Compound	Symmetry	System	Functional	Average volume per atom [Å3/atom]	experimental value
strontium nitride iodide (Sr2NI)	R-3m, rhombohedral	-	PET-OMAD-S (machine-learned potential)	26	volume = 26.69 Å³/atom (150 K, diffraction)
SrAu2Al2	P4/nmm, tetragonal	-	r²SCAN+rVV10	21	-
Co2ZnGa2	C2/m, monoclinic	-	r2SCAN	14	-
CaMgSn2O6	R3, rhombohedral	-	r2SCAN	12	-
NaGeP	R3m, rhombohedral	-	r2SCAN	22	-
CsLi3Cd2S4	I-4m2, tetragonal	-	HSE06	23	-
Fe6Ge5	C2/m, monoclinic	-	r2SCAN	13	-
NiAuF6	P-1, triclinic	-	r²SCAN+U	14	-
zinc metagermanate (ZnGeO3)	Pnma, orthorhombic	-	r2SCAN	9	-
MoSi3C4	P3m1	-	r2SCAN	11	-
dimolybdenum nitride (Mo2N)	Pnnm, orthorhombic	-	PBEsol	12	Mo2N (I41/amd): volume = 11.76 Å³/atom (diffraction)
Ca2PI	R-3m, rhombohedral	(11-20) in-plane biaxial strain of -2.4%	PBEsol	28	unstrained Ca2PI (R-3m): volume = 29.75 Å³/atom (diffraction)